Calculated properties

| Formula | Symmetry | Case | experiment | Theory | Result |
|---|---|---|---|---|---|
| diamond (carbon) | - | external pressure of 6 GPa | C (Fd-3m) at ambient pressure: C44 578 GPa (single crystal, 300 K); C (cubic, Fd-3m) at ambient pressure: C12 125 GPa (single crystal); C (diamond, Fd-3m) at ambient pressure: shear modulus 536 GPa (treated as isotropic solid), Young's modulus 1000 GPa (298 K), C11 1040 GPa (single crystal, 298 K) | PBE | arithmetic mean of the Voigt and Reuss shear moduli 532.7 GPa; modulus of elasticity (Hill average) 1150 GPa; stiffness matrix element C11 1082 GPa; stiffness matrix element C12 141.4 GPa; stiffness matrix element C44 578.8 GPa |
| CoMoSi4 | P4/mmm | - | - | MACE-MPA-0 (machine-learned potential) | arithmetic mean of the Voigt and Reuss shear moduli 100.6 GPa; modulus of elasticity (Hill average) 264.3 GPa; stiffness matrix element C11 347.6 GPa; stiffness matrix element C12 189.8 GPa; stiffness matrix element C13 145.2 GPa; stiffness matrix element C33 484.9 GPa |
| wurtzite cadmium(II) selenide | P63mc | - | shear modulus 15.3 GPa, Young's modulus 50 GPa, C11 74.9 GPa (single crystal, 300 K), C12 45.16 GPa (hexagonal, single crystal, 298 K), C13 39.3 GPa (hexagonal, point group 6mm, single crystal) | r²SCAN+D3(BJ) | arithmetic mean of the Voigt and Reuss shear moduli 14.35 GPa; modulus of elasticity (Hill average) 39.52 GPa; stiffness matrix element C11 73.73 GPa; stiffness matrix element C12 46.74 GPa; stiffness matrix element C13 39.60 GPa |
| face-centered cubic beryllium | - | - | Be (P63/mmc): shear modulus 150 GPa (polycrystal), Young's modulus 312 GPa (single crystal, Hill average of measured single-crystal constants), longitudinal speed of sound 12.89 km/s (polycrystal, 295 K), transverse speed of sound 8880 m/s (293 K); Be (hexagonal, P63/mmc): Poisson's ratio 0.05 | PET-OMAD-S (machine-learned potential) | arithmetic mean of the Voigt and Reuss shear moduli 112.5 GPa; modulus of elasticity (Hill average) 263.6 GPa; energy with respect to the hexagonal close-packed structure 50.24 meV per atom; Poisson's ratio (Voigt–Reuss–Hill average) 0.172; longitudinal sound speed in the polycrystalline material 12.26 km/s; transverse elastic wave velocity in the polycrystal 7.717 km/s |
| Mg2Zn2Sn3GeO12 | R3 | - | - | MACE-MPA-0 (machine-learned potential) | arithmetic mean of the Voigt and Reuss shear moduli 61.14 GPa; modulus of elasticity (Hill average) 161.6 GPa; stiffness matrix element C11 281.4 GPa; stiffness matrix element C12 129.0 GPa; stiffness matrix element C13 83.48 GPa; stiffness matrix element C33 222.7 GPa |
| WNbSi4 | P4/mmm | - | - | PET-OMAD-S (machine-learned potential) | arithmetic mean of the Voigt and Reuss shear moduli 135.5 GPa; modulus of elasticity (Hill average) 326.8 GPa; stiffness matrix element C11 309.8 GPa; stiffness matrix element C12 126.1 GPa; stiffness matrix element C13 100.4 GPa; stiffness matrix element C33 400.8 GPa |
| ordered Ga0.5Al0.5N | R3m | +0.5% strain applied along the [1-100] axis | - | PBEsol | arithmetic mean of the Voigt and Reuss shear moduli 111.1 GPa; modulus of elasticity (Hill average) 279.7 GPa; E_strain 0.224 meV per atom; uniaxial stress σ (positive in tension) 1.490 GPa; Poisson's ratio (Voigt–Reuss–Hill average) 0.259 |
| wurtzite gallium monophosphide | - | with the lattice vectors of AlP | unstrained GaP (F-43m): shear modulus 56.5 GPa, Young's modulus 142 GPa | GFN1-xTB (tight binding) | arithmetic mean of the Voigt and Reuss shear moduli 40.46 GPa; modulus of elasticity (Hill average) 104.6 GPa; stiffness matrix element C11 145.0 GPa; stiffness matrix element C12 61.30 GPa; stiffness matrix element C13 43.96 GPa; stiffness matrix element C33 167.3 GPa |
| rock-salt barium monoselenide | Fm-3m | - | - | LDA | arithmetic mean of the Voigt and Reuss shear moduli 24.32 GPa; modulus of elasticity (Hill average) 61.73 GPa; stiffness matrix element C11 105.2 GPa; stiffness matrix element C12 14.17 GPa; stiffness matrix element C44 15.54 GPa; Poisson's ratio (Voigt–Reuss–Hill average) 0.269 |
| Ti3HfCN3 | P4mm | - | - | GFN1-xTB (tight binding) | arithmetic mean of the Voigt and Reuss shear moduli 120.7 GPa; modulus of elasticity (Hill average) 307.2 GPa; stiffness matrix element C11 419.3 GPa; stiffness matrix element C12 151.3 GPa; stiffness matrix element C13 129.8 GPa; stiffness matrix element C33 375.1 GPa |
| Hf3SiN4 | Pm-3m | - | - | PET-OMat-S (machine-learned potential) | arithmetic mean of the Voigt and Reuss shear moduli 92.65 GPa; modulus of elasticity (Hill average) 243.8 GPa; stiffness matrix element C11 463.2 GPa; stiffness matrix element C12 98.88 GPa; stiffness matrix element C44 56.80 GPa; Poisson's ratio (Voigt–Reuss–Hill average) 0.316 |
| O3-NaRhO2 | R-3m | - | - | PBEsol | arithmetic mean of the Voigt and Reuss shear moduli 70.06 GPa; modulus of elasticity (Hill average) 177.9 GPa; stiffness matrix element C11 282.7 GPa; stiffness matrix element C12 91.76 GPa; stiffness matrix element C13 73.40 GPa |
| TaMoN | P3m1 | - | - | PET-OMAD-S (machine-learned potential) | arithmetic mean of the Voigt and Reuss shear moduli 102.3 GPa; modulus of elasticity (Hill average) 273.2 GPa; stiffness matrix element C11 396.9 GPa; stiffness matrix element C12 179.0 GPa; stiffness matrix element C13 225.7 GPa; stiffness matrix element C33 450.9 GPa |
| defect chalcopyrite zinc indium selenide | - | - | - | PBEsol | arithmetic mean of the Voigt and Reuss shear moduli 18.92 GPa; modulus of elasticity (Hill average) 47.95 GPa; stiffness matrix element C11 48.98 GPa; stiffness matrix element C12 28.70 GPa; stiffness matrix element C13 25.87 GPa |
| rock-salt magnesium selenide | - | - | - | PET-OMAD-S (machine-learned potential) | arithmetic mean of the Voigt and Reuss shear moduli 42.31 GPa; modulus of elasticity (Hill average) 103.8 GPa; stiffness matrix element C11 124.7 GPa; stiffness matrix element C12 32.37 GPa; stiffness matrix element C44 39.93 GPa; Γ-point frequency of the computational cell's topmost phonon branch 220.8 cm⁻¹ |
| rock-salt rubidium fluoride | - | - | shear modulus 13 GPa (rocksalt), Young's modulus 33.35 GPa (NaCl structure, polycrystal, 298 K, Voigt-Reuss-Hill average of single-crystal constants, from single-crystal elastic constants), C11 55.09 GPa (NaCl type, single crystal, 300 K, adiabatic), C12 14 GPa (295 K), C44 9.25 GPa (rocksalt) | r²SCAN | arithmetic mean of the Voigt and Reuss shear moduli 14.12 GPa; modulus of elasticity (Hill average) 36.65 GPa; stiffness matrix element C11 64.63 GPa; stiffness matrix element C12 13.01 GPa; stiffness matrix element C44 9.20 GPa |
| ordered Hg0.5Zn0.5S | R3m | - | - | PBEsol | arithmetic mean of the Voigt and Reuss shear moduli 22.39 GPa; modulus of elasticity (Hill average) 60.40 GPa; stiffness matrix element C11 96.68 GPa; stiffness matrix element C12 47.39 GPa; stiffness matrix element C13 48.40 GPa |
| Li2AuIn | F-43m | - | - | PET-OMAD-S (machine-learned potential) | arithmetic mean of the Voigt and Reuss shear moduli 19.88 GPa; modulus of elasticity (Hill average) 53.78 GPa; stiffness matrix element C11 69.49 GPa; stiffness matrix element C12 56.46 GPa; stiffness matrix element C44 40.10 GPa; Poisson's ratio (Voigt–Reuss–Hill average) 0.353 |
| KYS2 | R-3m | - | - | PET-OMAD-S (machine-learned potential) | arithmetic mean of the Voigt and Reuss shear moduli 28.94 GPa; modulus of elasticity (Hill average) 71.26 GPa; stiffness matrix element C11 92.31 GPa; stiffness matrix element C12 22.79 GPa; stiffness matrix element C13 24.09 GPa; stiffness matrix element C33 72.68 GPa |
| wurtzite AlP | P63mc | - | - | GFN1-xTB (tight binding) | arithmetic mean of the Voigt and Reuss shear moduli 37.04 GPa; modulus of elasticity (Hill average) 94.19 GPa; stiffness matrix element C11 122.6 GPa; stiffness matrix element C12 48.25 GPa; stiffness matrix element C13 33.94 GPa; stiffness matrix element C33 140.7 GPa |
| ordered Mg0.75Zn0.25O | R-3m | - | - | MACE-MPA-0 (machine-learned potential) | arithmetic mean of the Voigt and Reuss shear moduli 90.61 GPa; modulus of elasticity (Hill average) 227.2 GPa; stiffness matrix element C11 298.0 GPa; stiffness matrix element C12 88.49 GPa; stiffness matrix element C13 74.30 GPa; stiffness matrix element C33 313.4 GPa |
| RbO3Cl | R3m | - | - | PBEsol | arithmetic mean of the Voigt and Reuss shear moduli 9.82 GPa; modulus of elasticity (Hill average) 24.62 GPa; stiffness matrix element C11 39.25 GPa; stiffness matrix element C12 12.98 GPa; stiffness matrix element C13 12.24 GPa |
| PbAs2O6 | P-31m | - | - | PET-OMAD-S (machine-learned potential) | arithmetic mean of the Voigt and Reuss shear moduli 54.43 GPa; modulus of elasticity (Hill average) 141.4 GPa; stiffness matrix element C11 258.1 GPa; stiffness matrix element C12 110.1 GPa; stiffness matrix element C13 63.10 GPa; stiffness matrix element C33 137.5 GPa |
| cubic boron monoarsenide | - | ε_biax = +2.25% in the (001) plane | unstrained BAs (cubic, F-43m): shear modulus 128 GPa, Young's modulus 388 GPa (single crystal), Poisson's ratio 0.22 | PBEsol | arithmetic mean of the Voigt and Reuss shear moduli 122.2 GPa; modulus of elasticity (Hill average) 275.0 GPa; E_strain 12.65 meV per atom; mean in-plane stress σ_∥ (positive = tensile) 6.460 GPa; Poisson's ratio (Voigt–Reuss–Hill average) 0.125 |
| Sc4AgRh3 | Im-3m | - | - | PET-OMAD-S (machine-learned potential) | arithmetic mean of the Voigt and Reuss shear moduli 40.04 GPa; modulus of elasticity (Hill average) 108.7 GPa; Γ-point frequency of the computational cell's topmost phonon branch 277.8 cm⁻¹; formation energy referenced to the Pm-3m phases of ScRh and ScAg 34.19 meV per atom; Poisson's ratio (Voigt–Reuss–Hill average) 0.357; longitudinal sound speed in the polycrystalline material 4.943 km/s |
| NbVFe2Sb2 | P-4m2 | - | - | PBEsol | arithmetic mean of the Voigt and Reuss shear moduli 70.16 GPa; modulus of elasticity (Hill average) 186.3 GPa; Γ-point frequency of the computational cell's topmost phonon branch 343.5 cm⁻¹; formation energy referenced to the F-43m phases of NbFeSb and VFeSb 14.12 meV per atom; Poisson's ratio (Voigt–Reuss–Hill average) 0.328; longitudinal sound speed in the polycrystalline material 5.694 km/s |
| LiLuO2 | I41/amd | - | - | PBEsol | arithmetic mean of the Voigt and Reuss shear moduli 63.80 GPa; modulus of elasticity (Hill average) 160.3 GPa; stiffness matrix element C11 271.4 GPa; stiffness matrix element C12 125.1 GPa; stiffness matrix element C13 78.03 GPa |
| antifluorite rubidium(I) oxide | - | - | - | PBE | arithmetic mean of the Voigt and Reuss shear moduli 7.71 GPa; modulus of elasticity (Hill average) 20.79 GPa; stiffness matrix element C11 55.38 GPa; stiffness matrix element C12 6.53 GPa; stiffness matrix element C44 2.62 GPa |
| Na2HgO2 | I4/mmm | ε_biax = -3% in the (001) plane | - | PBEsol | arithmetic mean of the Voigt and Reuss shear moduli 26.13 GPa; modulus of elasticity (Hill average) 68.36 GPa; stiffness matrix element C11 98.20 GPa; stiffness matrix element C12 33.05 GPa; stiffness matrix element C13 28.11 GPa |
| zinc-blende GaAs | F-43m | - | shear modulus 47 GPa (polycrystal, 298 K), Young's modulus 120 GPa (zincblende), C11 118.8 GPa (single crystal, 298 K, adiabatic), C12 53.8 GPa (cubic, single crystal), C44 59.5 GPa (298 K) | PBEsol | arithmetic mean of the Voigt and Reuss shear moduli 43.07 GPa; modulus of elasticity (Hill average) 107.0 GPa; stiffness matrix element C11 109.4 GPa; stiffness matrix element C12 49.26 GPa; stiffness matrix element C44 54.82 GPa |
| TiNb2B6 | R-3m | - | - | PBEsol | arithmetic mean of the Voigt and Reuss shear moduli 242.9 GPa; modulus of elasticity (Hill average) 570.6 GPa; Γ-point frequency of the computational cell's topmost phonon branch 848.1 cm⁻¹; Poisson's ratio (Voigt–Reuss–Hill average) 0.174; longitudinal sound speed in the polycrystalline material 9.954 km/s; transverse elastic wave velocity in the polycrystal 6.251 km/s |
| LuPd2Sn | Fm-3m | - | - | PET-OMAD-S (machine-learned potential) | arithmetic mean of the Voigt and Reuss shear moduli 31.18 GPa; modulus of elasticity (Hill average) 86.11 GPa; stiffness matrix element C11 142.8 GPa; stiffness matrix element C12 109.2 GPa; stiffness matrix element C44 47.13 GPa; Poisson's ratio (Voigt–Reuss–Hill average) 0.381 |